Q: What conventional cell volume has been measured for YbNi2Sn (Fm-3m, Z = 4, diffraction)?
A: 256.7 Å³, or 16.04 Å³ per atom.